CoCaOS (#186) | r²SCAN | m* of holes parallel to the (001) plane 5.0 mₑ | effective mass of holes in the c direction 11 mₑ
Cd₂Si₂As₃P (#5), conduction electrons | r2SCAN+SOC | maximum S²σ/τ at room temperature for abs(S) ≥ 100 μV/K 4.1 ×10¹⁰ W/(m K² s) | maximum S²σ/τ at 600 K for abs(S) ≥ 100 μV/K 50 ×10¹⁰ W/(m K² s)
Pb2SiO4 (C2/c) | r²SCAN | volume per atom 16.1 Å³ per atom [lab value: Pb2SiO4 (C2): volume 16.01 Å³/atom (diffraction)]
GaAl3As4 (P-43m), (100) surface, ending in Ga (out of GaAl) over 2 As and, on the other side, ending in Al (out of GaAl) over 2 As | r²SCAN | avg. surface energy γs 1.08 J/m2 | depth of empty surface states below the conduction band minimum 0.35 eV | tensile surface stress averaged over both faces and all in-plane directions -0.1 N/m
AcFrPo₂ (#194) | r2SCAN+rVV10 | compression modulus 24 GPa
luzonite-type InGa3P4 (P-43m), P vacancy, in the growth that favours it most | r2SCAN with HSE06 band edges | E_f(q = +3, EF = E_VBM) 1.51 eV | E_f(q = +2, EF = E_VBM) 1.66 eV | E_f(q = +1, EF = E_VBM) 1.58 eV | E_f(q = 0, EF = E_VBM) 2.58 eV | E_f(q = -1, EF = E_VBM) 3.80 eV | E_f(q = -2, EF = E_VBM) 5.38 eV
Zn₄Ni₂Ca (#139) | r²SCAN | L* 74 | a* 5 | colour coordinate b* -1 | CIELAB chroma C* 5
Al₂S₃ (01-12) (#167), S termination above Al | r²SCAN | surface formation energy 0.58 J/m2
V₂CaO₆ (#12), uniaxially strained by -1% along [010] | LDA | calculated min. direct gap 2.747 eV
Al₂BAs₃ (#44), [001]–[100] shear strain: +1.5% | DD-r2SCANH | calculated min. direct gap 1.813 eV
MgAg5 (Cmmm), (131) surface | r²SCAN | surface formation energy 0.93 J/m2
SnBeAsP (010) (#24), As termination above half a plane of P and Be₂Sn₂ | r²SCAN | surface formation energy 0.88 J/m2
Hg₃S₂Se (#44) | LDA | lowest Γ-point phonon frequency excluding acoustic modes (imaginary reported as negative) 22.65 cm⁻¹
NaPO3NH3 (P63), holes | HSE06+SOC (remark: The holes are so heavy that they may hop rather than move in bands, which the calculation assumes) | maximum PF/τ at room temperature 6.1 ×10¹⁰ W/(m K² s) | maximum PF/τ at 600 K 5.1 ×10¹⁰ W/(m K² s) | maximum PF/τ at 900 K 3.8 ×10¹⁰ W/(m K² s)
Pd₃Mo (#59) | r²SCAN | real part of the dielectric function at 633 nm 5.9 | ε″(633 nm) 43
AlCsO₂ (#227), conduction electrons | r2SCAN+SOC | Seebeck coefficient S at T = 600 K and doping concentration 1e+18 cm⁻³ -478 μV K⁻¹ | Seebeck coefficient S at T = 600 K and doping concentration 1e+19 cm⁻³ -288 μV K⁻¹ | Seebeck coefficient S at T = 600 K and doping concentration 1e+20 cm⁻³ -166 μV K⁻¹ | Seebeck coefficient S at T = 600 K and doping concentration 1e+21 cm⁻³ -135 μV K⁻¹
Na2VPN4 (I-4) | r²SCAN | density-of-states mass of conduction electrons 2.6 mₑ | CB effective density of states at room temperature 1.1e+20 cm^-3 | energy distance from the lowest conduction band to the next 0.28 eV | hole mass 2.9 mₑ | DOS effective mass m*_DOS (holes) 5.7 mₑ | hole effective density of states (Nv) at room temperature 3.4e+20 cm^-3
Sn₆Ir₇Y₄ (#229) | r²SCAN | 5p-projected electron count per Sn site in the occupied bands 2.8 | mean energy of the filled tin 5p states measured from the Fermi level -3.45 eV
GaAl₂Ag₃Au₃Y₃ (#44), uniaxially strained by +1.2% along [001] | PBEsol | longest center-to-vertex distance in the Ag coordination polyhedron 3.678 Å | average strain perpendicular to the loading direction -0.505 %
a-GeO₂–TiO₂–SiO₂–Ta₂O₅ (35.9 mol% GeO₂, 29.3 mol% TiO₂, 26.1 mol% SiO₂, 8.7 mol% Ta₂O₅) | r2SCAN+rVV10 (remark: a learned potential made the glass) | average Born effective charge of Ge 3.61 e | average Born effective charge of O -1.97 e | average Born effective charge of Si 3.60 e | average Born effective charge of Ta 5.42 e | average Born effective charge of Ti 4.24 e
Bi₃In (#21) | r2SCAN+rVV10 | Vzz at the In nucleus 3.17 ×10²¹ V/m² | In quadrupolar asymmetry parameter ηQ 0.64 | unsigned quadrupole coupling constant (QCC) of In 59.1 MHz | highest nuclear quadrupole resonance frequency of indium 9.52 MHz
CaMg6Ga2 (P4/mmm) | r²SCAN | compression modulus 43 GPa
CuMnTiS4 (Imma) | r²SCAN | compression modulus 88 GPa
LaCaSrSbO₆ (#2) | r²SCAN | Vzz at the Sr nucleus -4.50 ×10²¹ V/m² | Sr quadrupolar asymmetry parameter ηQ 0.37 | unsigned quadrupole coupling constant (QCC) of Sr 33.2 MHz | highest nuclear quadrupole resonance frequency of strontium 5.47 MHz | Vzz at the Ca nucleus -3.55 ×10²¹ V/m² | Ca quadrupolar asymmetry parameter ηQ 0.48